DFT results

| compound | space group | case | functional | remark | result | experiment |
|---|---|---|---|---|---|---|
| YPS4 | P21/c | - | r2SCAN+rVV10 | - | field gradient Vzz (Y) -2.62 ×10²¹ V/m²; field gradient's asymmetry (Y) 0.84; field gradient Vzz (P) -1.94 ×10²¹ V/m²; field gradient's asymmetry (P) 0.57 | - |
| CsCrSnS4 | Pm | - | r2SCAN+rVV10 | - | nearest neighbours (Cr–S) 2.43 Å; nearest neighbours (Sn–S) 2.52 Å; nearest neighbours (Cs–S) 3.43 Å | - |
| Rb2KInF6 | Fm-3m | conduction electrons | HSE06 + spin-orbit coupling | - | Seebeck coefficient at 600 K (doping 1e+18 per cm³) -504 μV/K; Seebeck coefficient at 600 K (doping 1e+19 per cm³) -308 μV/K; Seebeck coefficient at 600 K (doping 1e+20 per cm³) -132 μV/K | - |
| Sc3Cu2Al | P4/mmm | - | r²SCAN | - | shear modulus 47.3 GPa; Young's modulus 121 GPa; Poisson ratio 0.28; density 4.50 g/cm³; hydrostatic bulk modulus 90.5 GPa; universal anisotropy index 0.93 | - |
| Sr6ScAl(BO3)6 | R-3 | - | r²SCAN | - | Debye mean of the sound speeds 4.00 km/s; highest sound speed in any direction 7.45 km/s; lowest sound speed in any direction 3.17 km/s; acoustic impedance of a polycrystal 26.9 MRayl; least lattice thermal conductivity at 300 K by Cahill's model 1.22 W/(m K) | - |
| InAl2N3 | P-3m1 | external pressure of 6 GPa | PBEsol | - | lowest optical phonon at the zone centre (negative if imaginary) 162.8 cm⁻¹; mean lattice thermal conductivity at 300 K 18.91 W/(m K); lattice thermal conductivity across the c axis at 300 K 20.33 W/(m K); lattice thermal conductivity along the c axis at 300 K 16.06 W/(m K); mean lattice thermal conductivity at 300 K with a single isotope of each element 18.93 W/(m K) | - |
| Hg3In2Se6 | R3 | - | r2SCAN+rVV10 | - | energy above hull 22 meV/atom; cohesive energy 2.59 eV/atom; density 6.83 g/cm³; formation energy with spin-orbit coupling -0.444 eV/atom | - |
| Rh3Se2 | C2/c | - | r²SCAN | - | absorption of a small sphere in water (400 to 700 nm) 12 μm²/μm³; absorption of a small sphere in water (700 to 1350 nm) 3.8 μm²/μm³ | - |
| Ba4PdIn | C2/c | - | r²SCAN | - | states at the Fermi level per eV per atom of its element (Ba 5d) 0.63; states at the Fermi level per eV per atom of its element (Pd 4d) 0.048; states at the Fermi level per eV per atom of its element (In 5s) 0.019; states at the Fermi level per eV per atom of its element (In 5p) 0.57 | - |
| La2Ru4ZnSn3 | P-4m2 | - | HSE12s+SOC | - | calculated band gap 0.00 eV | - |
| Mn2FePt | I-4m2 | - | r2SCAN + spin-orbit coupling | - | spin magnetisation 0.59 T | - |
| P63mc GaN(11-20) on P21/m HfSe3(001) | - | - | r2SCAN+rVV10 | - | work of separation 0.370 J/m²; shortest distance across 2.98 Å; interface dipole 0.502 eV | - |
| Tl4Tb3YS8 | R-3m | - | r2SCAN+rVV10 | - | hole mass (in the ab plane) 0.59 m_e; hole mass (along c) 0.20 m_e | - |
| Y3Te2Se | I4/mmm | - | r2SCAN+rVV10 | - | field gradient Vzz (Te) 6.90 ×10²¹ V/m²; field gradient's asymmetry (Te) 0.00; field gradient Vzz (Se) -8.09 ×10²¹ V/m²; field gradient's asymmetry (Se) 0.00 | - |
| CdBe7S5Se3 | P3m1 | - | HSE06+BSE | - | binding energy of the lowest direct exciton 0.414 eV; energy of the lowest bright exciton 2.443 eV | - |
| Cu3Au2Sn | C2/m | - | PBEsol | doubtful: the cell and its end members may not have kept one structure | energy of mixing from Cu5Sn and Au5Sn in the C2/m structure -24.60 meV/atom | - |
| Y3InTe2 | Immm | - | r2SCAN+rVV10 | - | wavelength (dip in reflectance) 410 nm; reflectance (dip in reflectance) 32 % | - |
| cotunnite HfO2 | Pnma | -3% uniaxial strain along [010] | PET-OMat-S (machine-learned potential) | - | volume 9.9 Å³ per atom | unstrained HfO2 (P21/c): volume = 11.53 Å³/atom (diffraction) |
| C30H24N4O2 | P1 | - | HSE06 | - | calculated least direct gap 3.16 eV; calculated band gap with spin-orbit coupling 3.15 eV | - |
| AlBiO4 | Cmmm | - | PBEsol | - | volume 11.3 Å³ per atom | - |
| Zr5VAu2 | P-4m2 | - | r²SCAN | - | energy of formation -0.33 eV per atom | - |
| Ga(SO4)(OH) | C2/c | - | r²SCAN | - | electrons per atom (filled shells, S 3p) 1.2; band centre from the valence band top (filled shells, S 3p) -6.41 eV; electrons per atom (filled shells, O 2p) 4.9; band centre from the valence band top (filled shells, O 2p) -3.01 eV | - |
| norbergite-type Fe3BO6 | - | evaluated at temperature T = 600 K | r2SCAN+U | - | lattice thermal conductivity (a) 3.2 W/(m K); lattice thermal conductivity (b) 3.8 W/(m K); lattice thermal conductivity (c) 3.8 W/(m K) | - |
| Pm2GeI2 | P-3m1 | - | r2SCAN+rVV10 | - | energy of formation -1.45 eV per atom | - |
| Ti2Se3 | R-3c | (0001) in-plane biaxial strain of +1% | MACE-MPA-0 (machine-learned potential) | - | lowest optical phonon at the zone centre (negative if imaginary) 56.69 cm⁻¹ | - |
| (NO2)PtF6 (100) surface | Cmmm | - | r2SCAN+rVV10 | - | work function 8.05 eV | - |
| Cu2HgSiTe3S | Cm | holes | HSE06 + spin-orbit coupling | - | Seebeck coefficient at 600 K (doping 1e+18 per cm³) 493 μV/K; Seebeck coefficient at 600 K (doping 1e+19 per cm³) 303 μV/K; Seebeck coefficient at 600 K (doping 1e+20 per cm³) 156 μV/K; Seebeck coefficient at 600 K (doping 1e+21 per cm³) 82 μV/K | - |
| hexagonal Co (0001) contact on monoclinic ZrS3 (001) | - | - | r2SCAN+rVV10 with HSE06 band edges | this method failed a lab check: a barrier's change between two metals on one substrate | electron barrier 0.248 eV; hole barrier 1.72 eV | - |
| CaZrS3 | Pnma | - | r²SCAN | - | vibrational free energy (50 K) 39 meV/atom; vibrational free energy (100 K) 36 meV/atom; vibrational free energy (200 K) 22 meV/atom; vibrational free energy (298 K) -2 meV/atom; vibrational free energy (600 K) -119 meV/atom; vibrational free energy (1000 K) -332 meV/atom | - |
| La2Pd2Cu15 | R-3m | - | r²SCAN | - | resistivity times mean free path along worst axis 23.9 ×10⁻¹⁶ Ω m² | - |
| Na2GaBO4 | I-4 | - | r²SCAN | - | elongation of the equilibrium shape 1.16; flatness of the equilibrium shape 1; share of the equilibrium shape on its main form of face 77 %; mean surface energy of the equilibrium shape 0.817 J/m²; formation energy of a 5 nm particle -2.128 eV per atom; sphericity of the equilibrium shape 0.90 | - |
| YAcO2Se | P4mm | evaluated at temperature T = 600 K | r²SCAN | - | lattice thermal conductivity within one 100 nm grain (a) 5.3 W/(m K); lattice thermal conductivity within one 100 nm grain (b) 5.3 W/(m K); lattice thermal conductivity within one 100 nm grain (c) 1.9 W/(m K) | - |